Entropy at 300 K, by material and method

### ZnTe (F-43m)
| source | value | notes |
|---|---|---|
| DFT (PBEsol) | 81.78 J/(K mol ZnTe) | calculated |
| DFT (PBE) | 84.06 J/(K mol ZnTe) | calculated |
| DFT-LDA | 80.02 J/(K mol ZnTe) | calculated |
| lab | 81.94 J/(mol K) | standard entropy, 298.15 K, adiabatic calorimetry |
| lab | 77.8 J/(mol K) | standard entropy, zincblende, 298 K |
| lab | 79.496 J/(mol K) | standard entropy |
| lab | 82.12 J/(mol K) | standard entropy, 298 K, from fit to measured heat capacities, calorimetry |

### rock-salt ZrC (Fm-3m)
| source | value | notes |
|---|---|---|
| r2SCAN meta-GGA | 33.48 J/(K mol ZrC) | calculated |
| DFT (PBE) | 34.28 J/(K mol ZrC) | calculated |
| DFT (PBEsol) | 32.68 J/(K mol ZrC) | calculated |
| lab | 33.3 J/(mol K) | standard entropy, cubic, 298 K |
| lab | 7.96 cal/(mol K) | standard entropy, single crystal, 298.15 K |

### TiS (P63/mmc)
| source | value | notes |
|---|---|---|
| PET-OMAD-S (machine-learned potential) | 43.1 J/(K mol TiS) | calculated |
| DFT (PBEsol) | 42.88 J/(K mol TiS) | calculated |
| lab | 13.5 cal/(mol K) | standard entropy, 298 K |
| lab | 56.48 J/(mol K) | standard entropy, 298 K |

### rock-salt RbI (Fm-3m)
| source | value | notes |
|---|---|---|
| r2SCAN meta-GGA | 117.1 J/(K mol RbI) | calculated |
| DFT-LDA | 113 J/(K mol RbI) | calculated |
| DFT (PBE) | 121.8 J/(K mol RbI) | calculated |
| lab | 118 J/(mol K) | standard entropy, cubic, 298 K |
| lab | 118.4 J/(mol K) | standard entropy, B1, 298.15 K |
| lab | 28.21 cal/(mol K) | standard entropy, 298 K |

### alpha-CaH2
| source | value | notes |
|---|---|---|
| PET-OMAD-S (machine-learned potential) | 36.12 J/(K mol CaH2) | calculated |
| r2SCAN meta-GGA | 35.1 J/(K mol CaH2) | calculated |
| DFT (PBEsol) | 35.13 J/(K mol CaH2) | calculated |
| lab | 42 J/(mol K) | standard entropy, orthorhombic, 298 K |

### fcc Cu
| source | value | notes |
|---|---|---|
| DFT-LDA | 30.72 J/(K mol Cu) | calculated |
| r2SCAN meta-GGA | 31.7 J/(K mol Cu) | calculated |
| DFT (PBEsol) | 31.28 J/(K mol Cu) | calculated |
| lab | 33.16 J/(mol K) | standard entropy, 298.15 K |
| lab | 33.15 J/(mol K) | standard entropy, 298.15 K |

### body-centered cubic V
| source | value | notes |
|---|---|---|
| DFT (PBE) | 30.78 J/(K mol V) | calculated |
| DFT-LDA | 29.94 J/(K mol V) | calculated |
| DFT (PBEsol) | 30.01 J/(K mol V) | calculated |
| lab | 7.05 cal/(mol K) | standard entropy, bcc, 298 K |
| lab | 28.9 J/(mol K) | standard entropy, bcc, 298 K |
| lab | 28.91 J/(mol K) | standard entropy, bcc, 298.15 K |
| lab | 7.01 cal/(mol K) | standard entropy, 298 K |

### rock-salt RbCl
| source | value | notes |
|---|---|---|
| DFT (PBEsol) | 95.28 J/(K mol RbCl) | calculated |
| DFT-LDA | 90.26 J/(K mol RbCl) | calculated |
| DFT (PBE) | 98.36 J/(K mol RbCl) | calculated |
| lab | 95.9 J/(mol K) | standard entropy, B1, 298.15 K |
| lab | 95.9 J/(mol K) | standard entropy, 298.15 K, evaluated compilation |

### rock-salt LiI
| source | value | notes |
|---|---|---|
| DFT (PBEsol) | 82.82 J/(K mol LiI) | calculated |
| DFT-LDA | 80.42 J/(K mol LiI) | calculated |
| PET-OMAD-S (machine-learned potential) | 83.52 J/(K mol LiI) | calculated |
| lab | 86.7 J/(mol K) | standard entropy, cubic, 298 K |

### zinc-blende InSb (F-43m)
| source | value | notes |
|---|---|---|
| DFT (PBEsol) | 88.82 J/(K mol InSb) | calculated |
| r2SCAN meta-GGA | 87.24 J/(K mol InSb) | calculated |
| PET-OMAD-S (machine-learned potential) | 87.62 J/(K mol InSb) | calculated |
| lab | 86.2 J/(mol K) | standard entropy, 298.15 K |
| lab | 20.95 cal/(mol K) | standard entropy, 298 K |

### Mg2Si (Fm-3m)
| source | value | notes |
|---|---|---|
| DFT (PBEsol) | 76.26 J/(K mol Mg2Si) | calculated |
| DFT (PBE) | 77.7 J/(K mol Mg2Si) | calculated |
| DFT-LDA | 75.45 J/(K mol Mg2Si) | calculated |
| lab | 75.799 J/(mol K) | standard entropy, 298.15 K, calorimetry |
| lab | 81.6 J/(mol K) | standard entropy, 298 K |

### gray As
| source | value | notes |
|---|---|---|
| PET-OMAD-S (machine-learned potential) | 36.15 J/(K mol As) | calculated |
| DFT (PBEsol) | 36.39 J/(K mol As) | calculated |
| lab | 35.1 J/(mol K) | standard entropy, α (grey), 298.15 K |
| lab | 35 J/(mol K) | standard entropy, 298 K |